We ran HSE06 on a vacancy–N defect pair (V_{O}–N_{O}) in rhombohedral LaAlO₃ and found that its net spin moment (charge +3) is 0 μB, its net spin moment (charge +2) is 1 μB, its net spin moment (charge +1) is 0 μB, its net spin moment (charge 0) is 1 μB and its net spin moment (charge -1) is 0 μB.
When Ba₂Sc₂As₂O (I4/mmm, no. 139) is calculated with r2SCAN, the quadrupole coupling size (Sc) is 23.7 MHz, the highest NQR line (Sc) is 4.86 MHz, the field gradient Vzz (As) is 0.68 ×10²¹ V/m², the field gradient's asymmetry (As) is 0.00, the quadrupole coupling size (As) is 5.12 MHz and the highest NQR line (As) is 2.56 MHz.
When HfWMn₄ (F-43m, no. 216) (lattice parameters set to TiWMn₄ values) is calculated with MS2, the density of states within about 0.2 eV of the Fermi level is 1.183 states/eV per atom.
When CoTa₂O₆ (P4₂/mnm, no. 136) is calculated with HSE06, the lattice constant a is 4.748 Å and the lattice constant c is 9.144 Å. In experiments on CoTa2O6 (P42/mnm), a = 4.737, c = 9.176 Å (trirutile, 300 K, powder XRD Rietveld refinement).
When MgB3O3(OH)5·5H2O (P-1) is calculated with r²SCAN+rVV10, the energy above hull is 0.0 meV/atom, the cohesive energy is 4.49 eV/atom and the density is 1.94 g/cm³. Experimentally, it has a density of 1.85 g/cm³ (kurnakovite, specific gravity of mineral).
When BaHgOsO₆ (C2, no. 5) is calculated with r²SCAN shifted to the HSE06 gap, the computed onset above band gap is 0.07 eV, the onset of direct absorption at 10 per μm is 2.49 eV, the direct absorption at 589 nm is 0.00 per μm and the efficiency of an ideal solar cell 0.5 μm thick by direct absorption is 12.7 %.
When RbGeBr₃ (Pna2₁, no. 33) is calculated with r²SCAN+rVV10, the mean electron mass is 0.46 electron masses.
When Mg₂TaNbN₄ (P2/m, no. 10) is calculated with r2SCAN, the reflectance (450 nm) is 30 %, the reflectance (550 nm) is 13 %, the reflectance (633 nm) is 35 % and the reflectance (650 nm) is 44 %.
When the (10-10) surface of Fe7C3 (P63mc) (ending in Fe over 2 Fe) is calculated with r2SCAN, the outer atoms move out from slab middle (Fe) is -0.08 Å.
We ran HSEsol on rock-salt EuS and found that its electronic permittivity is 7.13. As measured, EuS (Fm-3m) has an electronic permittivity of 4.7 (rocksalt, single crystal, 298 K, reflectivity).
We ran r²SCAN with HSE06 band edges on a vacancy on the Cu sublattice (V_{Cu}) in Cu₃NbSe₂S₂ (Cmm2, no. 35) (2a (0, 0, 0), allowed μ_i giving the lowest defect ΔH_f) and found that its formation energy with Fermi level in mid gap is 0.15 eV.
When NbNiRhPt (I-4m2, no. 119) is calculated with r2SCAN, the states at the Fermi level per eV per atom of its element (Nb 4d) is 0.65, the states at the Fermi level per eV per atom of its element (Ni 3d) is 1.12, the states at the Fermi level per eV per atom of its element (Rh 4d) is 0.61 and the states at the Fermi level per eV per atom of its element (Pt 5d) is 0.35.